Computed values

At the r²SCAN level, Hf9ZnSn2 in P4/mmm, No. 123 shows a K_0 of 113 GPa. According to r²SCAN, Sc6Pd5Bi in Immm, No. 71 has a K_0 of 104 GPa. According to PET-OMat-S (machine-learned potential), Zr3Pt2NiGa3 in P-62m has a K_0 of 146 GPa. At the r²SCAN level, Cu2UO2(PO4)2 in C2/m shows a K_0 of 87 GPa. According to r²SCAN, LaBi3Ti3O12 in Pc, No. 7 has a K_0 of 91 GPa. At the r²SCAN level, Rh4Zn3Sb in I4/mmm shows a K_0 of 194 GPa. At the r²SCAN level, K3BaCu7S6 in C2/m, No. 12 shows a K_0 of 41 GPa. According to r²SCAN, MnFeAl in P4/nmm, No. 129 has a K_0 of 108 GPa. At the r²SCAN level, monoclinic Cr3Se4 in C2/m, No. 12 shows a K_0 of 70 GPa. According to r²SCAN, Ba2N2Br in C2/c has a K_0 of 40 GPa. According to r²SCAN, Cu2MgSiTe4 in I-42m has a K_0 of 52 GPa. According to r²SCAN, Ta6W in R-3, No. 148 has a K_0 of 216 GPa. At the r²SCAN level, La2RuCu3 in Cm, No. 8 shows a K_0 of 66 GPa. According to r²SCAN, Ti20Ge9Sb3 in Pm has a K_0 of 132 GPa. As measured, Cu (Fm-3m) has a bulk modulus of 133 GPa (fcc). According to PET-OMAD-S (machine-learned potential), Cu in Fm-3m has a K_0 of 152 GPa. According to r²SCAN, Ca3Pt4Al4 in I-43m, No. 217 has a K_0 of 88 GPa. According to MACE-MPA-0 (machine-learned potential), AlB4Sb5 in Imm2, No. 44 has a K_0 of 103 GPa. At the r2SCAN+U level, Ni8GaSn8O3(BO3)15 in R3 shows a K_0 of 174 GPa. According to r²SCAN, Nd2LuPt2 in R-3, No. 148 has a K_0 of 75 GPa. Experimentally, NiO (Fm-3m) has a bulk modulus of 170.4 GPa (rhombohedrally distorted rock salt, single crystal, single-crystal x-ray diffraction under pressure). At the r2SCAN+D3 level, nickel oxide in Fm-3m, No. 225 (remark: D3 may have made this false) shows a K_0 of 235 GPa. At the r2SCAN+rVV10 level, Ba4HfAs4 in P42/nmc shows a K_0 of 40 GPa. According to GGA-PBEsol, ScHfSn in P63/mmc, No. 194 has a K_0 of 100 GPa. According to r²SCAN, Ti5In2C3 in R-3m, No. 166 has a K_0 of 151 GPa. According to r²SCAN, Y3Mg3PtAu2 in P-62m, No. 189 has a K_0 of 81 GPa.